Computed values

As measured, SrGeO3 (C2/c) has a volume of 15.91 Å³/atom (293 K, diffraction). At the HSE06 level, alpha-SrGeO$_3$ shows a volume of 16.1 Å3/atom.